First-principles data

Compound & Space group & Case & Method & Remark & Result & experimental value \\
\hline
tetragonal Al$_{2}$Rh$_{2}$Fe$_{2}$TiHf & P$\bar{4}$m2 & - & r²SCAN & - & elastic constant (C11) 374 GPa; elastic constant (C12) 120 GPa; elastic constant (C13) 120 GPa; elastic constant (C33) 377 GPa; elastic constant (C44) 127 GPa; elastic constant (C66) 130 GPa & - \\
cubic ordered Mg$_{0.25}$Cd$_{0.75}$O & P$\bar{4}$3m & Cl incorporated on the O sublattice ($\mathrm{Cl_{O}}$) & HSE & - & transition level above valence band (+1/0) 1.80 eV; transition level below conduction band (+1/0) 0.03 eV & - \\
monoclinic SnPt$_{3}$O$_{8}$ & P2/m & - & HSE & - & computed least direct gap 1.62 eV; computed band gap with spin-orbit coupling 1.68 eV; density 10.50 g/cm³; energy above competing phases 10 meV/atom & - \\
monoclinic Hg$_{3}$Tl$_{2}$Te$_{4}$ & C2/c & - & SCAN & - & computed band gap 1.04 eV & optical gap 0.9 eV (at an unstated temperature) \\
orthorhombic ordered GeSe$_{0.5}$Te$_{0.5}$ & Pmc2$_{1}$ & free-standing 2D crystal, 3L & r²SCAN+rVV10 & doubtful: the cells may differ in a second way, such as a distortion that only some of them made, so their differences needn't come from the stated change & cleavage energy 0.61 J/m2 & - \\
Y$_2$MnN$_3$ & No. 71 & - & r²SCAN & - & distance to the next valence band of its spin 0.03 eV & - \\
tetragonal TcCs$_{2}$I$_{2}$Br$_{4}$ & I4/mmm & - & r²SCAN+rVV10 shifted to the HSE06 gap & - & computed onset above band gap 0.20 eV; onset of direct absorption at 10 per μm 2.65 eV; direct absorption at 589 nm 0.00 per μm; efficiency of an ideal solar cell 0.5 μm thick by direct absorption 11.6 % & - \\
cubic Hf$_{4}$Pd$_{3}$SrO$_{12}$ & Im$\bar{3}$ & - & r²SCAN shifted to the HSE06 gap & - & onset of direct absorption at 10 per μm 3.45 eV; direct absorption at 589 nm 0.00 per μm; efficiency of an ideal solar cell 0.5 μm thick by direct absorption 3.9 % & - \\
monoclinic Au$_{3}$PdSr$_{6}$ & P2$_{1}$/m & - & r²SCAN & - & mean Bader basin volume (Sr) 26.1 Å³; mean Bader basin volume (Pd) 42.9 Å³; mean Bader basin volume (Au) 48.1 Å³ & - \\
orthorhombic ZnMg$_{3}$Se$_{2}$Te$_{2}$ & Amm2 & - & LDA & doubtful: it includes the strain energy of another functional's geometry & energy of formation -0.87 eV/atom & - \\
trigonal FeTlF$_{6}$ & P$\bar{3}$1c & - & r²SCAN+U shifted to the HSE06 gap & - & refractive index at 589 nm (across c) 1.64; refractive index at 589 nm (along c) 1.67 & - \\
cubic cadmium(II) selenide & F$\bar{4}$3m & - & HSEsol & - & elastic constant C33 68.3 GPa; elastic constant C44 24.6 GPa; elastic constant C66 24.6 GPa & - \\
orthorhombic AlCa$_{2}$Si$_{2}$ & Immm & - & r²SCAN & - & computed band gap 0.00 eV & - \\
monoclinic La$_{6}$Ge$_{2}$BiSe$_{3}$ & C2/m & - & r²SCAN+rVV10 & - & states at Fermi level with spin-orbit coupling 0.23 per eV per atom & - \\
tetragonal Ti$_{7}$ZrBa$_{8}$O$_{24}$ & I4mm & hole carriers & r²SCAN+SOC & - & Seebeck coefficient at 300 K (doping 1e+18 per cm³) 641 μV/K; Seebeck coefficient at 300 K (doping 1e+19 per cm³) 443 μV/K; Seebeck coefficient at 300 K (doping 1e+20 per cm³) 249 μV/K; Seebeck coefficient at 300 K (doping 1e+21 per cm³) 81 μV/K & - \\
Sm2Ti2O5S2 & I4/mmm & Sm vacancy, in the growth that favours it most & r²SCAN with HSE06 band edges & further charges may be stable & formation energy with Fermi level in mid gap 2.60 eV & - \\